Calculated properties

At the r²SCAN level, MnSc2S4 (C2/m, no. 12) shows a B0 of 66 GPa.
At the TM level, Sn2VMo2S10 (P-3m1, no. 164) shows a density of states N(E) averaged over approximately EF ± 0.4 eV of 0.429 states/eV per atom, a spin polarisation near the Fermi level of 33.77 % and a highest spin moment of any atom of 1.234 μB.
According to r²SCAN, Cs2Mg3NpF12 (R-3m, no. 166) has a shortest Mg–F bond length of 1.94 Å, a shortest Np–F bond length of 2.18 Å and a shortest Cs–F bond length of 3.24 Å.
At the r²SCAN level, Hf3NbC4 (Cmmm, no. 65) shows a B0 of 264 GPa.
At the r²SCAN level, YRhAs (P2_1/m, no. 11) shows a N(EF) of 0.59 per eV per atom.
According to r2SCAN+rVV10 with HSE06 band edges, the V_N defect in C10H16N2O7 (P1, no. 1) (site 1a at 0.05 0.52 0.8) has an E_ZPL (hole capture, initial charge -1) of 2.74 eV, an E_rel (h⁺ capture at q = -1) of 0.72 eV, an average phonon energy for hole capture in charge state -1 of 127 meV, a classical nonradiative hole-trapping barrier (defect charge -1 before capture) of 1.41 eV, an emission peak energy for radiative hole capture in charge state -1 of 2.02 eV and a full width at half maximum of the emission band at 300 K for hole capture at charge -1 of 0.72 eV.
According to r²SCAN, La4CoSnBi (Cmcm, no. 63) has a Vzz at the Bi nucleus of -6.35 ×10²¹ V/m², a Bi-site field-gradient asymmetry parameter of 0.20, a magnitude of CQ(Bi) of 64.8 MHz and a highest Bi NQR frequency of 10.8 MHz.
According to r2SCAN+rVV10, La4Sb2AsSe (P2/m) has a calculated Eg (with SOC) of 0.00 eV.
At the HSE06 level, Bi2CoTiO6 (Pm) shows a calculated band-gap energy of 2.3 eV.
Experimentally, undoped Bi4Si3O12 (I-43d) has an optical gap of 4.35 eV (single crystal, transmission cut-off wavelength). According to PBE0, the Au_Bi defect in eulytite (Bi4Si3O12) (1 in 8) has a calculated width of the largest electronic gap close to EF of 3.498 eV and a calculated ε(lowest unoccupied) − ε(highest occupied) of 3.498 eV.
According to r²SCAN, Ti6CoP2 (P-62m, no. 189) has a maximum ρλ over the transport axes of 53.6 ×10⁻¹⁶ Ω m².
At the r²SCAN level, X1-Gd2SiO5 shows a mean atomic volume of 13 A^3/atom.
According to r²SCAN, LiGd2Ru (Fm-3m, no. 225) has an ε2 at 3 eV excluding the intraband (Drude) term of 12 and an ε2 at 5 eV excluding the intraband (Drude) term of 7.7.
According to r2SCAN + spin-orbit coupling, Co3Ni2Rh2 (C2/m, no. 12) has an orbital magnetic moment of nickel with spins along the b axis of 0.051 μB.
According to r2SCAN+rVV10, Mg3In4Te9 (C2, no. 5) has a modulus of rigidity (G) of 14 GPa and a Young's modulus E of 36 GPa.
According to r²SCAN, Rb3Li2GaMo4O16 (I-42d) has a shortest Mo–O bond length of 1.73 Å, a shortest Ga–O bond length of 1.83 Å, a shortest Li–O bond length of 1.93 Å and a shortest Rb–O bond length of 2.98 Å.